Computed values

Q: What does r²SCAN+rVV10 give for NaSnN in P63mc?
A: The magnetic moment is 0.00 μB/atom.

Q: What does GW (G0W0 from PBEsol) give for MgZn3O4 in #156 (+2% biaxial strain in the (0001) plane)?
A: The calculated smallest valence-to-conduction band gap at the same k-point is 2.514 eV.
In experiments on MgZn3O4 (alloy, P63mc), the band gap is 3.83 eV (film, optical absorption).

Task: estimate the r²SCAN+rVV10 result for ZrTaS4 in #10.
Answer: interlayer sliding barrier 2.63 meV Å⁻² and interlayer sliding barrier (at the harder gap if there are two) 2.63 meV Å⁻²

Task: estimate the r2SCAN meta-GGA result for TaCoSb in F-43m.
Answer: formation enthalpy -0.08 eV per atom